KClO$_4$ (space group No. 216) by HSE06, of the electrons alone, at long wavelengths => birefringence magnitude 0.000, index of refraction (n) 1.395; vs measured: KClO4 (Pnma): refractive index 1.4724 (at 589 nm, tabulated value at the sodium D line)
Ba$_2$CuIO$_6$ (space group No. 139) by r2SCAN meta-GGA => total DOS at the Fermi energy calculated with SOC 0.12 per eV per atom
Sr$_3$Zn$_2$Al$_3$ (space group No. 63) by r2SCAN meta-GGA => width of the hyperbolic region 0.00 eV, avg. Im ε$_{inter}$ for λ from 800 to 2500 nm 28
Si$_{0.76}$N$_{0.24}$ glass (2.386 g/cc) by r2SCAN meta-GGA (remark: a learned potential made the glass) => static k value 13.042
Zr$_4$GaC$_2$ (space group No. 63) by r2SCAN meta-GGA => root-mean-square displacement of Zr along one axis at 0 K 0.033 Å, root-mean-square displacement of Ga along one axis at 0 K 0.040 Å, root-mean-square displacement of C along one axis at 0 K 0.055 Å
Mg2Ni2Sn (space group Immm) by r2SCAN meta-GGA => principal EFG component V$_{zz}$ at the Mg site 0.89 ×10²¹ V/m², quadrupole asymmetry parameter for magnesium 0.74, magnitude of the Mg quadrupole coupling constant 4.27 MHz, highest NQR transition frequency for Mg 1.18 MHz, principal EFG component V$_{zz}$ at the Ni site -1.37 ×10²¹ V/m², quadrupole asymmetry parameter for nickel 0.52
2H-MoTe$_2$ by rev-vdW-DF2 => softest optical mode frequency at q = 0 (negative if unstable) 24.76 cm-1, mean κ$_{lat}$ (T = 300 K) 15.68 W/m-K, basal-plane (⊥ c) lattice thermal conductivity at room temperature 22.32 W/m-K, κ$_{ph}$ ∥ c at room temperature 2.413 W/m-K, mean κ$_{lat}$ of the monoisotopic crystal at room temperature 16.66 W/m-K; vs measured: thermal conductivity 19 W/(m K) (single crystal, in the basal plane, 300 K, beam-offset TDTR), thermal conductivity 2.5 W/(m K) (single crystal, along c, 300 K, TDTR)
AgTe2F9 (space group P-1) by r2SCAN meta-GGA => energy above hull (E$_{hull}$) 0.0 meV/atom, cohesive energy per atom 3.35 eV atom⁻¹, calculated density 4.94 g/cm³, E$_{form}$ (SOC) -2.062 eV atom⁻¹
CoSnF$_6$ (space group No. 148) by r2SCAN+U => rigidity modulus 26 GPa, Young's modulus 59 GPa
Ba$_3$Zn$_{11}$ (space group No. 71) by r2SCAN meta-GGA => electronic density of states at the Fermi level N(E$_F$) 0.49 per eV per atom
Cd$_3$O$_2$F$_2$ (space group No. 14) by r2SCAN meta-GGA => energy above hull (E$_{hull}$) 67 meV/atom, cohesive energy per atom 3.24 eV atom⁻¹, calculated density 6.28 g/cm³
La$_5$Ir$_2$AuIn$_2$ (space group No. 127) by r2SCAN meta-GGA => width of the hyperbolic region 0.00 eV, avg. Im ε$_{inter}$ for λ from 800 to 2500 nm 43